orthorhombic ScAgHfSe$_4$ [Imma, No. 74]; GGA-PBEsol; mean atomic volume 24.2 Å^3/atom
Cs4SrGe3Se9 [R3]; r²SCAN+rVV10; mean atomic volume 32.8 Å^3/atom
triclinic K$_2$Pu$_3$O$_8$(SeO$_3$)$_2$ [P$\bar{1}$, No. 2]; r²SCAN+U; mean atomic volume 16.8 Å^3/atom
tetragonal Ag$_2$NiCu [P4/mmm, No. 123]; r²SCAN; mean atomic volume 14.0 Å^3/atom
tetragonal Si$_3$CGe$_2$ [I$\bar{4}$m2, No. 119], -3.6% uniaxial deformation along [110]; PET-OMAD-S (machine-learned potential); mean atomic volume 16.7 Å^3/atom
rhombohedral KScSeS [R3m, No. 160]; r²SCAN; mean atomic volume 24.5 Å^3/atom
tetragonal K$_2$ZrI$_4$Br$_2$ [I4/m, No. 87]; DFT-LDA; mean atomic volume 35.2 Å^3/atom
orthorhombic Cs$_2$KLuSb$_2$ [Ibam, No. 72]; r²SCAN+rVV10; mean atomic volume 43.5 Å^3/atom
hexagonal ScGaO$_3$ [P6$_3$/mmc, No. 194]; r²SCAN; mean atomic volume 11.0 Å^3/atom
PrAg7O12 [Im-3, No. 204], +2.25% uniaxial strain along [110]; GGA-PBEsol; mean atomic volume 12.0 Å^3/atom
CdThBr6 [R-3]; r²SCAN+rVV10; mean atomic volume 32.4 Å^3/atom
trigonal Sc$_2$SnN$_3$ [P$\bar{3}$m1, No. 164]; PET-OMAD-S (machine-learned potential); mean atomic volume 11.6 Å^3/atom
rhombohedral W$_4$NiSi$_8$P$_{16}$ [R3m, No. 160]; r²SCAN+rVV10; mean atomic volume 18.0 Å^3/atom
Heusler ZrPd2Al [Fm-3m], +1% biaxial strain in the (001) plane; HSE; mean atomic volume 16.6 Å^3/atom
monoclinic K$_2$Ti$_8$O$_{17}$ [C2/m, No. 12]; r²SCAN; mean atomic volume 13.2 Å^3/atom
trigonal In$_3$Ag$_2$Co$_2$Sb$_3$ [P3m1, No. 156], external pressure of 4 GPa; r²SCAN; mean atomic volume 20.3 Å^3/atom
tetragonal barium iron niobate [P4/mmm, No. 123], ordering with P4/mmm symmetry, 33% of pairs unlike; r²SCAN; mean atomic volume 13.4 Å^3/atom
CrVO4-type indium vanadate; r²SCAN; mean atomic volume 13.6 Å^3/atom; vs experimental value: volume = 13.53 Å³/atom (diffraction)
Rb2PdI2Br2 [Pmm2]; r²SCAN+rVV10; mean atomic volume 39.8 Å^3/atom
monoclinic KMgAuSe$_2$ [P2/c, No. 13]; MS1; mean atomic volume 28.3 Å^3/atom
monoclinic Ta$_2$Ru [C2/m, No. 12], +1.2% uniaxial deformation along [100]; HSE; mean atomic volume 16.6 Å^3/atom
cubic RhIrZnIn [F$\bar{4}$3m, No. 216]; r²SCAN; mean atomic volume 15.1 Å^3/atom
tetragonal CsNaCaH$_4$ [I4mm, No. 107]; r²SCAN (remark: doubtful: it relaxed to a cell whose proportions differ from the given one's by over 8%); mean atomic volume 21.6 Å^3/atom
triclinic AgNiF$_6$ [P$\bar{1}$, No. 2]; r²SCAN; mean atomic volume 12.1 Å^3/atom